| Compound | Space group | System | lab value | Theory | Result |
|---|---|---|---|---|---|
| CoFeSb2Zr2 | P-4m2, No. 115 | j: 0.41, double counting: fixed, kelvin: 600 | - | PBEsol+DMFT at 600 K with J = 0.41 eV and a fixed double counting, paramagnetic | DMFT gap in the paramagnetic phase 0.0 eV; m*/m_band (DMFT) 1.5; coefficient of the T-linear electronic heat capacity per formula unit in DMFT 21.3 mJ/(mol K²); maximum persistent local moment μ_loc (one Cartesian component, paramagnetic DMFT) 0.6 Bohr magnetons; maximum root-mean-square z component of the instantaneous local moment in DMFT 1.65 Bohr magnetons |
| half-Heusler CoSnTi | - | double counting: fixed, kelvin: 600 | - | PBEsol+DMFT at 600 K with a fixed double counting, paramagnetic | DMFT gap in the paramagnetic phase 0.0 eV; m*/m_band (DMFT) 1.3; coefficient of the T-linear electronic heat capacity per formula unit in DMFT 20.3 mJ/(mol K²); maximum persistent local moment μ_loc (one Cartesian component, paramagnetic DMFT) 0.3 Bohr magnetons; maximum root-mean-square z component of the instantaneous local moment in DMFT 1.63 Bohr magnetons |
| NiPd2Zn | P4/mmm | double counting: fixed, kelvin: 600 | - | PBEsol+DMFT at 600 K with a fixed double counting, paramagnetic | DMFT gap in the paramagnetic phase 0.0 eV; maximum persistent local moment μ_loc (one Cartesian component, paramagnetic DMFT) 0.7 Bohr magnetons; maximum root-mean-square z component of the instantaneous local moment in DMFT 1.06 Bohr magnetons |
| CoLi4O6Ti | P2/m, No. 10 | u: 6.0, double counting: following, kelvin: 600 | - | PBEsol+DMFT at 600 K with U = 6 eV, paramagnetic | DMFT gap in the paramagnetic phase 0.3 eV; maximum persistent local moment μ_loc (one Cartesian component, paramagnetic DMFT) 1.0 Bohr magnetons; maximum root-mean-square z component of the instantaneous local moment in DMFT 1.53 Bohr magnetons |
| LiNiO2 | P21/c | u: 12.0, double counting: following, kelvin: 600 | LiNiO2 (R-3m): band gap = 0.4 eV (powder) | PBEsol+DMFT at 600 K with U = 12 eV, paramagnetic | DMFT gap in the paramagnetic phase 0.0 eV; maximum persistent local moment μ_loc (one Cartesian component, paramagnetic DMFT) 1.0 Bohr magnetons; maximum root-mean-square z component of the instantaneous local moment in DMFT 1.40 Bohr magnetons |
| ordered CoRh2Ga0.5Al0.5 | R-3m, No. 166 | double counting: fixed, kelvin: 600 | - | PBEsol+DMFT at 600 K with a fixed double counting, paramagnetic | DMFT gap in the paramagnetic phase 0.0 eV; maximum persistent local moment μ_loc (one Cartesian component, paramagnetic DMFT) 1.9 Bohr magnetons; maximum root-mean-square z component of the instantaneous local moment in DMFT 2.06 Bohr magnetons |
| Pt3Ru | Pm-3m, No. 221 | double counting: fixed, kelvin: 600 | - | PBEsol+DMFT at 600 K with a fixed double counting, paramagnetic | DMFT gap in the paramagnetic phase 0.0 eV; m*/m_band (DMFT) 1.1; coefficient of the T-linear electronic heat capacity per formula unit in DMFT 17.1 mJ/(mol K²); maximum persistent local moment μ_loc (one Cartesian component, paramagnetic DMFT) 0.4 Bohr magnetons; maximum root-mean-square z component of the instantaneous local moment in DMFT 1.66 Bohr magnetons |
| Ni2PdSe2 | I4/mmm, No. 139 | - | - | PBEsol+DMFT at 600 K with a fixed double counting, paramagnetic | DMFT gap in the paramagnetic phase 0.0 eV; m*/m_band (DMFT) 1.5; coefficient of the T-linear electronic heat capacity per formula unit in DMFT 12.5 mJ/(mol K²); maximum root-mean-square z component of the instantaneous local moment in DMFT 1.05 Bohr magnetons; maximum persistent local moment μ_loc (one Cartesian component, paramagnetic DMFT) 0.2 Bohr magnetons |
| inverse spinel NFO | Imma, No. 74 | double counting: following, kelvin: 600 | - | PBEsol+DMFT at 600 K, paramagnetic | DMFT gap in the paramagnetic phase 4.2 eV; maximum persistent local moment μ_loc (one Cartesian component, paramagnetic DMFT) 4.7 Bohr magnetons; maximum root-mean-square z component of the instantaneous local moment in DMFT 4.76 Bohr magnetons |
| CoMnO4Rb2 | I-4, No. 82 | double counting: fixed, kelvin: 600 | - | PBEsol+DMFT at 600 K with a fixed double counting, paramagnetic | DMFT gap in the paramagnetic phase 0.0 eV; maximum persistent local moment μ_loc (one Cartesian component, paramagnetic DMFT) 3.1 Bohr magnetons; maximum root-mean-square z component of the instantaneous local moment in DMFT 3.38 Bohr magnetons |
| Sc2Fe3Co | R-3m | double counting: fixed, kelvin: 600 | - | PBEsol+DMFT at 600 K with a fixed double counting, paramagnetic | DMFT gap in the paramagnetic phase 0.0 eV; m*/m_band (DMFT) 2.3; coefficient of the T-linear electronic heat capacity per formula unit in DMFT 60.5 mJ/(mol K²); maximum persistent local moment μ_loc (one Cartesian component, paramagnetic DMFT) 1.1 Bohr magnetons; maximum root-mean-square z component of the instantaneous local moment in DMFT 2.09 Bohr magnetons |
| CaLaNi2Sb2 | P6_3/mmc, No. 194 | - | - | PBEsol+DMFT at 600 K with a fixed double counting, paramagnetic | DMFT gap in the paramagnetic phase 0.0 eV; m*/m_band (DMFT) 1.3; coefficient of the T-linear electronic heat capacity per formula unit in DMFT 8.3 mJ/(mol K²); maximum root-mean-square z component of the instantaneous local moment in DMFT 0.94 Bohr magnetons; maximum persistent local moment μ_loc (one Cartesian component, paramagnetic DMFT) 0.1 Bohr magnetons |